Calculated properties

Crystal  Symmetry  System  Theory  Result  experiment
ordered W0.5Mo0.5S2  R3m  -  evGW0@r2SCAN  calculated band gap 1.58 eV  W0.5Mo0.5S2 (R3m): band gap = 2.2 eV (nanostructure, 1 layer, 295 K, scanning tunnelling spectroscopy)
Ca2Mn2O5  Ima2  -  HSE  calculated band gap 0.00 eV  -
Co1 O6 Pb2 Te1  P-1  -  r2SCAN+U  enthalpy of formation -1.31 eV per atom  -
ordered Hf0.5Zr0.5  P-6m2  spin-orbit: if heavy  the Boltzmann equation for a metal (r2SCAN, scaled by Ziman's formula, with PBEsol's spin-orbit correction)  electrical resistivity due to phonon scattering at 77 K in the Ziman approximation, using r2SCAN with any correction for spin-orbit interaction 7.36 μΩ-cm  -